Calculated properties

| formula | space group | system | experiment | functional | remark | result |
|---|---|---|---|---|---|---|
| GeSbTe3 | R-3 | - | - | HSE06 + spin-orbit coupling | - | undoped conductivity σ divided by scattering time τ at 300 K 0.0014 ×10¹⁸ per Ω m s; undoped conductivity σ divided by scattering time τ at 600 K 0.12 ×10¹⁸ per Ω m s; undoped conductivity σ divided by scattering time τ at 900 K 0.64 ×10¹⁸ per Ω m s |
| chalcopyrite GaCuS2 | I-42d | - | - | r²SCAN | - | phonon-induced slope of E_g(T) at 300 K without thermal expansion -0.18 meV/K; explicit (electron-phonon) part of the zero-point shift of E_g -61 meV; electron-phonon renormalization of the band gap at 300 K (fixed lattice) -89 meV |
| AlGaAu | F-43m | - | - | r²SCAN | - | optical dielectric constant (real part, 633 nm) -4.5; imaginary permittivity ε″ at 633 nm 6.3 |
| Na8TiAs4 | Fd-3m | - | - | r²SCAN | - | static dielectric constant κ 10 |
| SnGeSeTe | Cc | - | - | PBEsol | - | enthalpy of formation -0.2 eV atom⁻¹ |
| Mg3NbPt4 | P4/mmm | - | - | r²SCAN | - | hyperbolic window width 0.00 eV; mean imaginary part of the interband dielectric function from 800 to 2500 nm 42 |
| C21H19N3O4 | P1 | - | - | r2SCAN+rVV10 shifted to the HSE06 gap | - | direct absorption edge (α = 1 μm⁻¹) 4.03 eV; calculated onset–gap separation (E_onset − E_gap) 0.02 eV; direct absorption edge (α = 10 μm⁻¹) 4.06 eV; α_dir(589 nm) 0.00 per μm; ideal solar cell efficiency for a 0.5 μm thick absorber with direct absorption only 0.0 % |
| Mo6C2AsP | Amm2 | - | - | LDA | doubtful: it includes the strain energy of another functional's geometry | enthalpy of mixing ΔH_mix from the Cmcm end members Mo3CAs and Mo3CP 6.602 meV atom⁻¹ |
| CsCl-type RhGd | - | - | formation enthalpy = -140 kJ/mol (298 K, high temperature calorimetry) | r2SCAN0 | - | enthalpy of formation -1.0 eV atom⁻¹ |
| Nb6TiCs2O18 | P-3m1 | - | - | r²SCAN | - | number of 5p electrons per cesium atom in filled states 6.0; VBM-referenced center of mass of the occupied Cs 5p partial DOS -6.17 eV; number of 3d electrons per titanium atom in filled states 1.9; VBM-referenced center of mass of the occupied Ti 3d partial DOS -3.10 eV; number of 4d electrons per niobium atom in filled states 2.5; VBM-referenced center of mass of the occupied Nb 4d partial DOS -3.45 eV |
| polar orthorhombic HfO2 | Pca21 | (F_O–Si_Hf) defect complex | - | r²SCAN | some electrons of F_O–Si_Hf(-2) may be the host's own; some electrons of F_O–Si_Hf(-3) may be the host's own | transition level ε(-3/-2) measured from the VBM 4.79 eV |
| SnAl3Ga2Ca5 | P-6m2 | - | - | r²SCAN | - | mean Bader basin volume V_Bader of Ca 15.9 Å3; mean Bader basin volume V_Bader of Ga 35.4 Å3; mean Bader basin volume V_Bader of Al 20.6 Å3; mean Bader basin volume V_Bader of Sn 57.3 Å3 |
| shimazakiite-4O (Ca2B2O5) | - | - | - | r²SCAN | - | ω_max 1481 cm^-1; highest LO phonon frequency at Γ 1481 cm^-1; arithmetic mean of the phonon frequencies 524 cm^-1; Debye temperature from the mean phonon frequency 1005 K; widest phononic band gap 176 cm^-1; zero-point energy correction 97.5 meV atom⁻¹ |
| AuPd14Nb | P4/mmm | - | - | r²SCAN | - | bulk resistivity times mean free path along the axis where the product is largest 15.3 ×10⁻¹⁶ Ω m² |
| V4TaTi | F-43m | - | - | r²SCAN | - | λ at the reflectance dip 400 nm; reflectance at the dip 54 % |
| ZrHfGe2O8 | I-4m2 | (100) biaxial strain, ε = +0.8% | - | r²SCAN | - | unit-cell edge length c 6.317 angstrom; volumetric mass density 6.355 g/cm3; mean nearest-neighbor separation 1.809 angstrom; min. Ge–1NN distance 1.747 angstrom; maximum distance from Ge to its first-shell neighbors 1.750 angstrom; ε_⊥ (normal to the (100) plane) -0.478 % |
| ordered Cd0.2Hg0.8Te | Imm2 | - | Cd0.2Hg0.8Te (alloy, F-43m): band gap = 0.15 eV (295 K, standard empirical value) | HSE06 | - | calculated lowest direct band-gap energy E_dir 0.167 eV |
| Al2Ir2La | I4/mmm | - | - | SOGGA | - | electronic DOS in a window of about ±0.2 eV centered on the Fermi energy 0.505 states/eV per atom |
| Al3Ir2Y | P6/mmm | - | - | r²SCAN | - | reflectivity at 450 nm 35 %; reflectivity at 550 nm 38 %; reflectivity at 633 nm 48 %; reflectivity at 650 nm 50 % |
| AuNiTa | Imm2 | - | - | r²SCAN | - | bulk resistivity times mean free path along the axis where the product is largest 22.6 ×10⁻¹⁶ Ω m² |
| Ge2ON2 | Cmc21 | N_i center | - | r2SCAN with HSE06 band edges | further charges may be stable | transition level ε(-3/-1) measured from the VBM 3.98 eV; transition level ε(-3/-1) measured down from the CBM 0.45 eV |
| NiGeF6 | R-3 | - | - | r2SCAN+U | - | size of the Ge NMR quadrupolar coupling C_Q 1.99 MHz; highest pure quadrupole resonance frequency of germanium 0.331 MHz; electric field gradient V_zz at F 16.3 ×10²¹ V/m²; EFG asymmetry parameter η at the F site 0.22 |
| SnHf2(0001) slab | P63/mmc | - | - | r2SCAN+rVV10 | - | surface energy γ 1.9 J/m^2 |
| PtBaSi3 | I4mm | - | - | PBEsol | - | enthalpy of formation -0.7 eV atom⁻¹ |